AMSET without the carriers' screening of phonons (r2SCAN's bands fitted to HSE06's, with spin-orbit coupling) gives cubic Au3 Sb4 Y3 (I-43d, no. 220) (temperature: 600, bands: hse06, carriers: holes, doping: 19) a Seebeck coefficient with 10¹⁹ holes per cm³ at 600 K by AMSET of 524 μV/K, a peak power factor with holes at 600 K by AMSET of 65.7 μW/(cm K²), a peak power factor with holes at 600 K by AMSET along the best axis of 65.7 μW/(cm K²), a ratio of the best axis's peak power factor with holes at 600 K by AMSET to the worst axis's at that doping of 1.0 and a peak figure of merit with holes at 600 K for an assumed lattice of 1.90.
r2SCAN with HSE06 band edges gives a vacancy on the As sublattice in CuAu-ordered GaAlAs2 (defect formation energy minimized over growth conditions) (remark: further charges may be stable) a formation energy with Fermi level in mid gap of 3.09 eV.
HSE06 + SOC predicts that monoclinic Al2 Ba3 P4 (C2/c, no. 15) has a undoped conductivity over relaxation time (900 K) of 0.00015 ×10¹⁸ per Ω m s.
DFT (r2SCAN) gives triclinic Al2 As6 Ga3 In1 (P1, no. 1) a lattice constant a of 4.061 Å, a lattice constant b of 7.043 Å and a lattice constant c of 10.74 Å.
r2SCAN+rVV10 predicts that tetragonal Ba1 Ga1 Rh1 (P4/nmm, no. 129) has a calculated layer band gap of 0.00 eV.
HSE06 + SOC predicts that the interface of MgS0.3125Se0.5625Te0.125 with InP (substrate: InP(110)) has a hole barrier from the first layer into the second of -0.975 eV, a calculated first layer's gap of 3.104 eV and a calculated second layer's gap of 1.384 eV.
HSE06 + SOC gives n-type carriers in rhombohedral Al6 C3 N2 (R-3m, no. 166) a Seebeck coefficient at 300 K (doping 1e+18 per cm³) of -544 μV/K, a Seebeck coefficient at 300 K (doping 1e+19 per cm³) of -346 μV/K, a Seebeck coefficient at 300 K (doping 1e+20 per cm³) of -150 μV/K and a Seebeck coefficient at 300 K (doping 1e+21 per cm³) of -21 μV/K.
PBE0 gives orthorhombic nitrogen (Immm, no. 71) a calculated band gap of 10.05 eV. When N2 (Pa-3) is measured, the optical gap is 8.5 eV (film, 6 K, VUV absorption).
HSEsol gives tetragonal rubidium niobate (P4mm, no. 99) a volume of 15.9 Å³/atom. In the lab, RbNbO3 (P-1) shows a volume of 17.24 Å³/atom (diffraction).
bond-order (force field) predicts that WZ gallium(III) arsenide (+1.8% [0001]/[1-100] shear strain) has an energy relative to the unstrained cell of 0.867 meV/atom and a shear stress of 0.676 GPa.
Meep, on PBEsol gives TiCuSiAs (P4/nmm) (gap: HSE06, wavelength: 365, period: 100, width: 30, height: 150) a wire-grid extinction ratio at 365 nm of 37.0 dB and a wire-grid transmittance at 365 nm of 64 %.
DFT (r2SCAN) predicts that the Mössbauer signal from 99Ru nuclei in orthorhombic Ca1 In4 Ru2 Y1 (Amm2, no. 38) has a mean isomer shift against Ru metal of -0.41 mm/s.
DFT (r2SCAN) gives tetragonal Ru4 Ti5 Zr1 (P4/mmm, no. 123) a reflectance (450 nm) of 61 %, a reflectance (550 nm) of 58 %, a reflectance (633 nm) of 58 % and a reflectance (650 nm) of 57 %.
DFT (r2SCAN) gives hexagonal Bi1 Hf1 P1 Zr1 (P-6m2, no. 187) a mean interband ε2 from 800 to 2500 nm of 35.
DFT (r2SCAN) gives tetragonal niobyl phosphate (300 K) a lattice thermal conductivity of 9.8 W/(m K), an isotopically pure lattice thermal conductivity of 9.8 W/(m K), a lattice thermal conductivity in 100 nm grains of 6.8 W/(m K), a lattice thermal diffusivity of 4.3 mm²/s, an isochoric heat capacity of 2.25 MJ/(m³ K) and a heat capacity weighted anharmonic linewidth percent of frequency of 1.4.
DFT (r2SCAN) gives SmPd2Ge (Pnma) a nearest neighbours (Pd–Ge) of 2.53 Å and a nearest neighbours (Sm–Pd) of 3.04 Å.